Simulation summary

Pt8Cu3B2 (C2/m); DFT-r2SCAN; volume: 14.1 Å³/atom
bromellite (BeO); DFT (LDA); volume: 6.7 Å³/atom [lab value: volume 6.90 Å³/atom (diffraction)]
V2Si (Pnma); DFT-r2SCAN; volume: 13.3 Å³/atom
BaGdO3 (R-3c); DFT-r2SCAN; volume: 16.7 Å³/atom
Cd5Se3Te2 (Imm2); DFT-r2SCAN; volume: 31.3 Å³/atom
ScAgCaF6 (P4_2nm); DFT-r2SCAN; volume: 15.4 Å³/atom
Ru3Ni (Pmm2); CHGNet 0.3.0 (machine-learned potential); volume: 13.3 Å³/atom
Cs2TcI6 (Fm-3m); r2SCAN+rVV10; volume: 41.0 Å³/atom
ZrHfI4Cl2 (C2), +1% biaxial strain in the (001) plane; rev-vdW-DF2; volume: 35.1 Å³/atom
RhZrLa (P4/nmm); r2SCAN+D4; volume: 24.5 Å³/atom
Pt3La2Si (Pmm2); DFT-r2SCAN; volume: 22.4 Å³/atom
AcO3H3 (P6_3/m); DFT-r2SCAN; volume: 11.3 Å³/atom